First-principles data

With r2SCAN50, we obtain for trigonal Ga₂In₂SeTe₃ (P3m1) (remark: doubtful) a calculated widest band gap in the vicinity of the Fermi level of 2.185 eV and a calculated occupied-unoccupied gap of 2.185 eV. Calculations on a Ga atom occupying a Sn lattice site (site 2 of 2) in rhombohedral MgGeSn₂O₆ (R3) (substitution level 1/8) with GGA-PBEsol (remark: doubtful: the cell isn't fully relaxed) yield a calculated widest band gap in the vicinity of the Fermi level of 1.622 eV and a calculated occupied-unoccupied gap of 0.000 eV. With HSE, we obtain for Sb substituting for Po (6-fold site) in RaPo3 (P4/mbm) (1 in 24) (remark: doubtful: the cells may be in different spin or electronic states, so their differences needn't come from the stated change) a calculated widest band gap in the vicinity of the Fermi level of 0.976 eV and a calculated occupied-unoccupied gap of 0.000 eV. With GGA-PBEsol, we obtain for a neutral Sc monovacancy in rhombohedral GaScN₂ (R3̄m) (cell size N_atoms = 28) a calculated widest band gap in the vicinity of the Fermi level of 1.774 eV and a calculated occupied-unoccupied gap of 0.000 eV. With HISS, we obtain for Au substituting for Ag in AgCuFe2O4 (P-6m2) (1 in 4) a calculated widest band gap in the vicinity of the Fermi level of 2.244 eV, a calculated occupied-unoccupied gap of 2.244 eV, a M_tot per cell of 40 μ_B and a maximum site-projected spin moment of 4.241 μ_B. Calculations on a Si atom occupying a Sn lattice site in cubic SnBaO₃ (substitution level 1/8) with r²SCAN yield a calculated widest band gap in the vicinity of the Fermi level of 1.326 eV and a calculated occupied-unoccupied gap of 1.326 eV. Experimentally, undoped SnBaO3 (perovskite, Pm-3m) has a band gap of 3.1 eV. Calculations on a Li atom occupying a Hg lattice site in orthorhombic Zn₂HgCdSe₄ (Pmm2) (substitution level 1/4) with HSE yield a calculated widest band gap in the vicinity of the Fermi level of 1.565 eV and a calculated occupied-unoccupied gap of 0.000 eV. Calculations on a Se atom occupying an In lattice site in corundum-type In₂O₃ (R3̄c) (substitution level 1/16) with HSE yield a calculated widest band gap in the vicinity of the Fermi level of 2.064 eV and a calculated occupied-unoccupied gap of 0.000 eV. As measured, undoped In2O3 (corundum (α), R-3c) has an optical gap of 3.7 eV. Calculations on a neutral Hf-on-Ge antisite (6-fold site) in HfGe3Si2N8 (C2/m) (28-atom cell) with HSE yield a calculated widest band gap in the vicinity of the Fermi level of 1.979 eV and a calculated occupied-unoccupied gap of 1.979 eV. With MN15, we obtain for rhombohedral TaBiBa₂O₆ a calculated widest band gap in the vicinity of the Fermi level of 5.333 eV and a calculated occupied-unoccupied gap of 5.333 eV. Experimentally, TaBiBa2O6 (R-3) has a band gap of 3.2 eV (film, 40 nm, optical absorption). Calculations on a neutral Zn-on-Te antisite (site 1 of 2) in BeZnTe2 (Pmc21) (32-atom cell) with GGA-PBEsol (remark: doubtful) yield a calculated widest band gap in the vicinity of the Fermi level of 0.722 eV. Calculations on eulytine (Bi₄Si₃O₁₂) with HISS yield a calculated widest band gap in the vicinity of the Fermi level of 5.990 eV and a calculated occupied-unoccupied gap of 5.990 eV. Experimentally, it has an optical gap of 4.35 eV (single crystal, transmission cut-off wavelength). With revM06, we obtain for cubic VCsCl₆ (F4̄3m) a calculated widest band gap in the vicinity of the Fermi level of 3.884 eV and a calculated occupied-unoccupied gap of 3.884 eV. With HSE, we obtain for a Ti atom occupying an Y lattice site in monoclinic Y₂Si₂O₇ (P2₁/m) (substitution level 1/8) a calculated widest band gap in the vicinity of the Fermi level of 3.369 eV, a calculated occupied-unoccupied gap of 3.369 eV, a M_tot per cell of 1 μ_B and a maximum site-projected spin moment of 0.782 μ_B. With DD-r2SCANH, we obtain for hexagonal AgSrP (P6₃/mmc) a calculated widest band gap in the vicinity of the Fermi level of 1.067 eV and a calculated occupied-unoccupied gap of 1.067 eV. With RS-DDH, we obtain for a neutral O monovacancy (site 3 of 3) in orthorhombic Al₄SrBaO₈ (Imm2) (cell size N_atoms = 28) a calculated widest band gap in the vicinity of the Fermi level of 5.580 eV and a calculated occupied-unoccupied gap of 5.580 eV. Calculations on trigonal ZrHfS₂Se₂ (P3m1) with rVV10 yield a calculated widest band gap in the vicinity of the Fermi level of 0.589 eV and a calculated occupied-unoccupied gap of 0.589 eV. Calculations on SnSi5C6 (P-4m2) with MS0 yield a calculated widest band gap in the vicinity of the Fermi level of 1.478 eV and a calculated occupied-unoccupied gap of 1.478 eV. With HSE, we obtain for monoclinic SrB₂S₄ (Cc) a calculated widest band gap in the vicinity of the Fermi level of 3.658 eV and a calculated occupied-unoccupied gap of 3.658 eV. With HSE, we obtain for a Fe atom occupying a vanadium lattice site in monoclinic V₂MgP₂O₁₀ (C2/m) (substitution level 1/6) (remark: doubtful) a calculated widest band gap in the vicinity of the Fermi level of 1.676 eV. With HISS, we obtain for rhombohedral MgK₂C₂O₆ (R3̄m) a calculated widest band gap in the vicinity of the Fermi level of 7.345 eV and a calculated occupied-unoccupied gap of 7.345 eV. Calculations on chalcopyrite CdSnP2 (I-42d) with HLE16 yield a calculated widest band gap in the vicinity of the Fermi level of 0.922 eV and a calculated occupied-unoccupied gap of 0.922 eV. Measurements on it find a band gap of 1.17 eV (chalcopyrite, direct, lowest interband transition A). With r²SCAN, we obtain for a La atom occupying a Sr lattice site in monoclinic SrHOI (C2/m) (substitution level 1/8) a calculated widest band gap in the vicinity of the Fermi level of 4.333 eV and a calculated occupied-unoccupied gap of 0.093 eV. With vdW-DF-cx, we obtain for rhombohedral MoY₆O₁₂ (R3̄) a calculated widest band gap in the vicinity of the Fermi level of 2.503 eV and a calculated occupied-unoccupied gap of 2.503 eV. With r2SCAN+D3(BJ)-ATM, we obtain for an Ag atom occupying a Si lattice site in monoclinic Cu₂SiS₃ (substitution level 1/6) a calculated widest band gap in the vicinity of the Fermi level of 1.487 eV and a calculated occupied-unoccupied gap of 0.000 eV. As measured, undoped Cu2SiS3 (Cc) has a band gap of 2.56 eV (powder). With HSE, we obtain for a Ba atom occupying a K lattice site in hexagonal CuKS (P6₃/mmc) (substitution level 1/8) a calculated widest band gap in the vicinity of the Fermi level of 1.576 eV and a calculated occupied-unoccupied gap of 0.000 eV. With GGA-PBEsol, we obtain for monoclinic VNbO₅ (P2₁/m) a calculated widest band gap in the vicinity of the Fermi level of 1.706 eV and a calculated occupied-unoccupied gap of 1.706 eV. Calculations on a neutral P monovacancy in tetragonal Ga₃N₂P (I4̄m2) (cell size N_atoms = 30) with HSE yield a calculated widest band gap in the vicinity of the Fermi level of 1.448 eV and a calculated occupied-unoccupied gap of 0.000 eV. With LC-ωPBE, we obtain for a Hf atom occupying a Ti lattice site in monoclinic TiS₃ (P2₁/m) (substitution level 1/8) a calculated widest band gap in the vicinity of the Fermi level of 5.914 eV and a calculated occupied-unoccupied gap of 5.914 eV. Measurements on undoped TiS3 (P21/m) find an optical gap of 1.0 eV (rounded literature value). With HSE06+D3(BJ), we obtain for a Mg atom occupying a Bi lattice site (next to 3 S and 3 Te) in triclinic Bi₃Sb₃S₄Te₅ (P1) (substitution level 1/6) a calculated widest band gap in the vicinity of the Fermi level of 0.747 eV and a calculated occupied-unoccupied gap of 0.000 eV. With HSE, we obtain for triclinic KSO₄ (P1̄) (remark: doubtful: it relaxed to a cell whose proportions differ from the given one's by over 8%) a calculated widest band gap in the vicinity of the Fermi level of 6.765 eV and a calculated occupied-unoccupied gap of 6.765 eV. Calculations on a neutral Pb monovacancy (site 1 of 8) in monoclinic Pb₈S₅Se₃ (Pm) (cell size N_atoms = 32) with HSE yield a calculated widest band gap in the vicinity of the Fermi level of 0.793 eV and a calculated occupied-unoccupied gap of 0.000 eV.